Simulation summary

Task: estimate the r²SCAN with HSE06 band edges result for a Sr antisite on the Ba site (Sr_Ba) in Ba₅SrO₆ (space group C2/m) (4g position, fractional coordinates 0, 0.34, 0, growth environment where the defect forms most readily).
Answer: formation energy (charge 0, Fermi level at VBM) -0.05 eV

Task: estimate the r²SCAN+rVV10 result for Rb5CuP2 (space group R-3m).
Answer: distance between the nearest copper and phosphorus atoms 2.21 angstrom, distance between the nearest rubidium and copper atoms 3.43 angstrom, distance between the nearest rubidium and phosphorus atoms 3.45 angstrom and Rb–Rb nearest-neighbor distance 3.59 angstrom

Task: estimate the r2SCAN meta-GGA result for 2H-CuScO₂ (space group P6₃/mmc).
Answer: modulus of the scandium nuclear quadrupole coupling e²Qq/h 20.3 MHz, Sc NQR frequency ν_NQR (highest line) 4.35 MHz, EFG tensor eigenvalue Vzz for O 4.17 ×10²¹ V/m², ηQ(O) 0.00, modulus of the oxygen nuclear quadrupole coupling e²Qq/h 2.58 MHz and O NQR frequency ν_NQR (highest line) 0.775 MHz

Q: What does PET-OMat-S+D3(BJ) (machine-learned potential) give for HgTe (space group F4̄3m)?
A: The average volume per atom is 35.2 Å3/atom.
Experiment gives it a volume of 33.70 Å³/atom (diffraction).

Task: estimate the r2SCAN meta-GGA result for TiW₇Si₁₃N₂₈ (space group R3).
Answer: average volume per atom 10.7 Å3/atom

Q: What does r2SCAN meta-GGA give for YOF (space group P21/c)?
A: The fixed-lattice dE_VBM/dT at 300 K is 0.48 meV/K, the VBM ZPR (fixed lattice) is 346 meV and the phonon-induced shift of the valence band top at T = 300 K in a fixed cell is 421 meV.

Q: What does r²SCANh give for As substituting for Se (site 4 of 4) in Mg3Pb4S3Se4 (space group Cm) (1 in 12)?
A: The calculated energy of the lowest unoccupied state relative to the highest occupied state is 0.000 eV.

Task: estimate the r2SCAN meta-GGA result for CoTeSe₂ (space group C2/m).
Answer: absorptive part of the interband relative permittivity at 3 eV 12 and absorptive part of the interband relative permittivity at 5 eV 5.6

Q: What does HSE06 hybrid DFT give for interstitial H in MoTe2 (space group P-6m2)?
A: The donor level (0/1+) above Ev is 0.89 eV and the donor ionization energy (0/1+) is 0.38 eV.

Q: What does r2SCAN meta-GGA give for orthorhombic CsPbBr₃?
A: The electronic contribution to the dielectric constant is 4.00.

Q: What does PET-OMat-S (machine-learned potential) give for Ni₂Cu₄Al (space group R3m) ((0001) biaxial strain, ε∥ = -2.4%, ε⊥ = 0)?
A: The elastic strain energy is 15.68 meV per atom and the mean biaxial stress (tension positive) is -9.436 GPa.

Task: estimate the r2SCAN meta-GGA result for Hf₂C (space group Pnma).
Answer: EFG tensor eigenvalue Vzz for C 0.48 ×10²¹ V/m² and ηQ(C) 0.22

Task: estimate the r²SCAN+rVV10 shifted to the HSE06 gap result for Ba3HfS5 (space group I4/mcm).
Answer: refractive index for 589 nm light polarised normal to the c axis 2.42 and c-axis refractive index at 589 nm 2.44

Q: What does r2SCAN meta-GGA give for a (100)-oriented surface of antiperovskite Sm₃TlC (Sm₂C termination above SmTl and, on the other side, SmTl termination above Sm₂C)?
A: The mean surface energy γ is 1.03 J/m^2 and the mean direction-averaged surface stress (tensile positive) is 0.9 N/m.

Task: estimate the r²SCAN+U+rVV10 result for Fe₂(C₂O₄)(HPO₄)₂·4H₂O (space group P2₁/c).
Answer: energy above the hull (EAH) 20 meV per atom and ρ_calc 2.57 g/cc

Task: estimate the HSE06 hybrid DFT result for CsKI₂O₆ (space group Pm) (+1.5% biaxial strain parallel to (001)).
Answer: average volume per atom 20.0 Å3/atom